RbPbPS4 [P212121] by r2SCAN+rVV10 shifted to the HSE06 gap -> refractive index at long wavelengths 2.31, electronic permittivity 5.33, refractive index at 589 nm 2.43, birefringence at long wavelengths 0.089, birefringence at 589 nm 0.126, Abbe number 14
usovite-type Ba2CaCuV2F14 by r2SCAN+U shifted to the HSE06 gap -> refractive index at long wavelengths 1.56, electronic permittivity 2.43, refractive index at 589 nm 1.59, birefringence at long wavelengths 0.023, birefringence at 589 nm 0.045, Abbe number 21
MgTe [P63/mmc] by r2SCAN+rVV10 shifted to the HSE06 gap -> refractive index at long wavelengths 2.80, electronic permittivity 7.84, refractive index at 589 nm 3.08, birefringence at long wavelengths 0.029, birefringence at 589 nm 0.059, onset of direct absorption at 1 per μm 2.84 eV
TiCl3 [C2/m] by r2SCAN+U+rVV10 shifted to the HSE06 gap -> refractive index at long wavelengths 1.93, electronic permittivity 3.72, refractive index at 589 nm 2.00, birefringence at long wavelengths 0.139, birefringence at 589 nm 0.188, onset of direct absorption at 1 per μm 2.71 eV; vs observed: TiCl3 (P63/mcm): refractive index 1.85 (at 700 nm, optical interference during film growth)